DFT results

formula & space group & method & result & observed \\
\hline
tetragonal Cu2K2S4Ti & P42/mcm, #132 & r²SCAN & electric field gradient (EFG) Vzz at potassium nuclei -0.65 ×10²¹ V/m²; asymmetry parameter of the electric field gradient at K 0.81; magnitude of the K quadrupole coupling constant 0.953 MHz; max. NQR freq. (K) 0.526 MHz; electric field gradient (EFG) Vzz at copper nuclei 1.74 ×10²¹ V/m²; asymmetry parameter of the electric field gradient at Cu 0.41 & - \\
C9H7NaO7 & P-1 & r2SCAN+rVV10 & atomic volume 9.6 Å3/atom & volume 10.08 Å³/atom (296 K, diffraction) \\